With DFT-HSE06, we obtain for orthorhombic MgNiCrO(PO$_{4}$)$_{2}$ [Pnma, No. 62] a calculated band gap of 2.46 eV.

With DFT-HSE06, we obtain for CaCrF5 [Immm] a calculated band gap of 5.30 eV.

With DFT-HSE06, we obtain for monoclinic C$_{10}$H$_{8}$Br$_{2}$HgN$_{2}$S$_{2}$ [C2/c, No. 15] a calculated band gap of 4.21 eV.

Calculations on orthorhombic NaY(CN$_{2}$)$_{2}$ [Pbcn, No. 60] with DFT-HSE06 yield a calculated band gap of 5.02 eV.

Calculations on cubic Ti$_{3}$Sn [Pm$\bar{3}$n, No. 223] with DFT-HSE06 yield a calculated band gap of 0.00 eV.

Calculations on orthorhombic Ag$_{2}$InSbS$_{4}$ [Pmn2$_{1}$, No. 31] with DFT-HSE06 yield a calculated band gap of 2.00 eV.

With AM05, we obtain for monoclinic trizirconium tetranitride [C2/m, No. 12] a calculated band gap of 0.79 eV. In experiments on Zr3N4 (phase not stated), the band gap is 2.2 eV (approximate value).

Calculations on monoclinic Eu$_{2}$GeSe$_{4}$ [P2$_{1}$, No. 4] with DFT-HSE06 yield a calculated band gap of 1.59 eV.

Calculations on monoclinic RbAuI$_{3}$ [C2/m, No. 12] (r2SCAN+rVV10 optimized structure) with G₀W₀@PBE yield a calculated band gap of 0.94 eV. Experimentally, it has a band gap of 1.11 eV (distorted double perovskite, monoclinic, powder absorption spectroscopy).

With TASK, we obtain for orthorhombic Cu$_{2}$HgSnS$_{4}$ [Fmm2, No. 42] a calculated band gap of 0.33 eV. In the lab, Cu2HgSnS4 (I-42m) shows a band gap of 0.9 eV (powder, diffuse reflectance).

With DFT-HSE06, we obtain for orthorhombic Sr$_{2}$La$_{2}$Cu$_{3}$FeO$_{10}$ [Pbam, No. 55] a calculated band gap of 0.00 eV.

Calculations on rhombohedral CaBiTi(PO$_{4}$)$_{3}$ [R3c, No. 161] with DFT-r2SCAN yield a calculated band gap of 1.85 eV.

With DFT-HSE06, we obtain for rhombohedral CaCd$_{2}$ZnS$_{4}$ [R3m, No. 160] a calculated band gap of 2.43 eV.

Calculations on Hf2TaN2 [R3m] with DFT-PBEsol yield a calculated band gap of 0.00 eV.

With DFT-HSE06, we obtain for orthorhombic RbCeAgS$_{3}$ [Cmcm, No. 63] a calculated band gap of 1.89 eV.

With DFT-r2SCAN, we obtain for monoclinic HfFe$_{5}$P$_{3}$ [P2$_{1}$/m, No. 11] a calculated band gap of 0.00 eV.